Calculated properties

r²SCAN predicts that La2ZrS5 [Pnma] has a volume of 22.2 Å³/atom. When La2ZrS5 (Pnma) is measured, the volume is 21.71 Å³/atom (100 K, diffraction).

r²SCAN gives titanium ruthenium oxide (Ti₂RuO₆) [#60] a volume of 10.4 Å³/atom.